MgZn4Te5 [I-4], temperature: 600, bands: hse06, carriers: electrons, doping: 19 | strained cells' stresses (r2SCAN+rVV10) | longitudinal (P-wave) modulus fed into AMSET 78 GPa
orthorhombic LiRbBr2 [Cmcm, orthorhombic] | r2SCAN+rVV10 | V/N 30.6 Å³/atom; vs lab value: volume 31.56 Å³/atom (diffraction)
amorphous Al20La20O60, bismuth dopant on a lanthanum site (Bi(La)) | HSE06 (remark: this method missed its lab check; a learned potential made the glass; only 3 of 6 sites gave a value; often inside a band) | spread (1σ) across sites of the vertical defect level above Ev for charge 0 to -1 0.05 eV
Ca2NiPtGa [Imm2] | r²SCAN | lowest ω_opt(Γ) (< 0 if imaginary) 101.4 cm^-1
cubic HoTl(110) on a defect chalcopyrite ZnAl2Se4(100) substrate | r2SCAN+rVV10 with HSE06 band edges (remark: this method failed a lab check: a barrier's change between two metals on one substrate; 4f levels left out) | electron injection barrier 1.21 eV | hole injection barrier 2.02 eV
Hg3BeS4 [R3m] | PBEsol (remark: doubtful: the gap is so narrow that the bands may be crossed or inverted) | computed minimum vertical band gap 0.019 eV
tetragonal Ta5Te2(001) slab [I4/mmm, tetragonal], Te-terminated, with Ta beneath | r2SCAN+rVV10 | γ_surf 0.27 J/m²
orthorhombic RhTaP(210) slab [Pnma, orthorhombic], P-terminated, with Ta beneath | r²SCAN | WF 4.48 eV